Calculations on rhombohedral Bi2Te3 with r2SCAN+rVV10 yield a volume of 35 Å³ per atom. When it is measured, the volume is 33.95 Å³/atom (diffraction).

Calculations on antifluorite Li2Te (Fm-3m) with PET-MAD-S 1.6 (machine-learned potential) yield a mean lattice thermal conductivity at 300 K of 8.733 W/(m K) and a mean lattice thermal conductivity at 300 K with a single isotope of each element of 9.514 W/(m K).

With DFT-LDA, we obtain for a neutral W-on-Mo antisite in TaWMo2Se8 (P-6m2) (36-atom cell) a density of states within about 0.4 eV of the Fermi level of 0.202 states/eV per atom.

With GGA-PBEsol, we obtain for ZnTe (F-43m) (at 2 GPa) a calculated band gap of 1.4 eV. Experimentally, ZnTe (cubic, F-43m) at ambient pressure has a band gap of 2.28 eV (300 K, direct).

With PET-OMat-S (machine-learned potential), we obtain for TaNbC (P3m1) an elastic constant C44 of 78.80 GPa, a Poisson's ratio (Hill average) of 0.300, a longitudinal speed of sound in a polycrystal of 5.633 km/s, a transverse speed of sound in a polycrystal of 3.011 km/s and an elastic Debye temperature of 414.2 K.

Calculations on LuSbTe (P4/nmm) with r2SCAN+rVV10 yield a volume of 27 Å³ per atom.

With r²SCAN, we obtain for Ag2O3 (Fdd2) a volume of 13 Å³ per atom. Experiment gives Ag2O3 (Fdd2) a volume of 12.36 Å³/atom (diffraction).

Calculations on LuPb2 (I4/mmm) with r2SCAN+rVV10, from the Fermi surface yield a mean plasma frequency of 6.90 eV.

With GGA-PBEsol, we obtain for antifluorite Na2S (Fm-3m) (biaxially strained by +2% in the (001) plane) a shear modulus (Hill average) of 17.64 GPa, a Young's modulus (Hill average) of 43.24 GPa, an energy relative to the unstrained cell of 3.090 meV/atom, a mean in-plane stress, positive in tension of 1.191 GPa and a Poisson's ratio (Hill average) of 0.226.

With r²SCAN, we obtain for Zr3TiO8 (I-42m) an electronic permittivity of 5.26, a lowest optical vibration at Γ of 103 cm⁻¹ and a highest vibration at Γ, with the longitudinal shift of 798 cm⁻¹.

With GGA-PBEsol, we obtain for Zn2HgSeTe2 (I-4m2) a lowest optical phonon at the zone centre (negative if imaginary) of 27.62 cm⁻¹, a mean lattice thermal conductivity at 300 K of 1.949 W/(m K), a lattice thermal conductivity across the c axis at 300 K of 2.386 W/(m K) and a mean lattice thermal conductivity at 300 K with a single isotope of each element of 1.970 W/(m K).

With BKS (force field), we obtain for alpha-quartz SiO2 (P3_221) (biaxially strained by +1% in the (0001) plane) a lowest optical phonon at the zone centre (negative if imaginary) of 163.9 cm⁻¹.